First-principles data

Ga9W (space group C2/m, monoclinic) | DFT-r2SCAN | calculated band-gap energy: 0.00 eV
ordered Sc0.5Al0.5N (space group C2/m, monoclinic) | DFT-r2SCAN | calculated band-gap energy: 1.85 eV
C12H12CuN8 (space group P-1, triclinic) | r2SCAN+rVV10 | calculated band-gap energy: 1.28 eV
ordered MgGe0.5Si0.5N2 (space group Pmn21, orthorhombic) | r2SCANh | calculated band-gap energy: 3.91 eV
GaPtMgLi (space group P-3m1, trigonal) | r2SCAN+rVV10 | calculated band-gap energy: 0.00 eV
SnInI2Br (space group Cm, monoclinic) | B1WC | calculated band-gap energy: 2.05 eV
Mg5SrP4 (space group P-3m1, trigonal) | DFT-HSE06 | calculated band-gap energy: 1.90 eV
Ba3Sr5Sn16 (space group Pm) | DFT-HSE06 (remark: doubtful: so small a gap may close between the k-points) | calculated band-gap energy: 0.09 eV
Ba2ZrON2 (space group P4/nmm) | B3LYP | calculated band-gap energy: 2.28 eV
CoTe (space group P4/nmm, tetragonal), 2D sheet, 4L | PBEsol+DMFT | calculated band-gap energy: 0.00 eV
Cd2Hg2SeS2Te (space group Pm), -1% uniaxial strain along [010] | PBEsol+D3(BJ) | calculated band-gap energy: 0.00 eV
GaIn2As3 (1 1 0) (space group C2221, orthorhombic), t_film = 17.0 Å | r2SCAN-L | calculated band-gap energy: 0.95 eV
LiHIBr (space group Cm, monoclinic) | RS-DDH | calculated band-gap energy: 5.84 eV
pyroxene-type GaBiO3 | an optimally tuned hybrid with spin-orbit coupling | calculated band-gap energy: 3.36 eV
Zn5IrNi6 (space group Immm, orthorhombic) | DFT-r2SCAN | calculated band-gap energy: 0.00 eV
HgKH3 (space group Pm-3m, cubic) | DFT-HSE06 | calculated band-gap energy: 0.00 eV
Mg2Pt2La (space group P4/mmm, tetragonal) | HISS | calculated band-gap energy: 0.00 eV
Y2CrZnC (space group P4/mmm) | DFT-r2SCAN | calculated band-gap energy: 0.00 eV
Cs2Se5 (space group C2/m, monoclinic) | DFT-HSE06 | calculated band-gap energy: 1.62 eV
MgGeN2 (space group I-42d), (110) surface, 8.3 Å film | rev-vdW-DF2 | calculated band-gap energy: 1.78 eV [observed: MgGeN2 (Pna21): band gap 4.28 eV (film, optical transmittance)]
BiPtDy (space group F-43m, cubic) | DFT-HSE06 (remark: 4f levels left out) | calculated band-gap energy: 0.00 eV
PdZnCs2Cl6 (space group I4/mmm, tetragonal) | DFT-HSE06 | calculated band-gap energy: 2.42 eV
WAlBa2O6 (space group I4/mmm, tetragonal) | r2SCAN+U | calculated band-gap energy: 1.20 eV
ordered ScSe0.25S0.75 (space group P63/mmc, hexagonal) | DFT-HSE06 | calculated band-gap energy: 0.00 eV
C9H6O2 (space group P-1, triclinic) | r2SCAN+rVV10 | calculated band-gap energy: 2.85 eV
C7H4EuO5P (space group Pna21) | DFT-HSE06 | calculated band-gap energy: 2.09 eV
ordered Sn0.5Ge0.5O2 (space group Pnc2, orthorhombic) | DFT-HSE06 | calculated band-gap energy: 3.32 eV
Lu2YAlO6 (space group R-3) | DFT-HSE06 | calculated band-gap energy: 5.63 eV
CdMgSr3As2Se2 (space group R3m, rhombohedral) | r2SCAN+rVV10 | calculated band-gap energy: 1.59 eV
Sr2N2S (space group C2/c, monoclinic) | DFT-HSE06 | calculated band-gap energy: 1.64 eV
zinc blende GaN, shear strain of +2.4% between the [110] and [001] directions | DD-r2SCANH | calculated band-gap energy: 3.24 eV [observed: unstrained GaN (β, F-43m): band gap 3.23 eV (300 K, direct)]
Sn5Al6 (space group R-3c, rhombohedral) | DFT-PBEsol | calculated band-gap energy: 0.22 eV